triclinic C$_2$H$_3$KN$_8$O$_2$ (No. 2) | r²SCAN+rVV10 | computed energy band gap 2.83 eV
rock-salt TmN | HSE06 (remark: 4f levels left out) | computed energy band gap 1.00 eV
rhombohedral Cd$_4$SnSe$_2$Te$_3$ (No. 160), lattice fixed to that of Pb$_4$SnSe$_2$Te$_3$ | HSE06 | computed energy band gap 0.34 eV
hexagonal CrB (No. 194) | LDA | computed energy band gap 0.00 eV; vs measured: CrB (orthorhombic, Bf type, Cmcm): band gap = 0 eV (metallic, no gap)
monoclinic TiSnO$_4$ (No. 8) | HSE06 | computed energy band gap 3.67 eV
orthorhombic LaTh$_2$ON$_3$ (No. 62) | HSE06 | computed energy band gap 1.87 eV
cubic Ge$_3$Cl$_8$ (No. 219) | PBEsol+D3(BJ) | computed energy band gap 3.44 eV
tetragonal CrPd$_8$ (No. 139), ferromagnetic | HSE06 | computed energy band gap 0.00 eV
Ni3Sn-type Ni$_3$In | r²SCAN | computed energy band gap 0.00 eV; vs measured: band gap = 0 eV (a metal, no gap)
tetragonal Sr$_4$ZnO$_5$ (No. 79) | HSE06 | computed energy band gap 4.14 eV
BaY2Si2O7F2 (P-1) | r²SCAN | computed energy band gap 5.86 eV
KMgPO4 (Pna21) | DD-r²SCANH | computed energy band gap 9.18 eV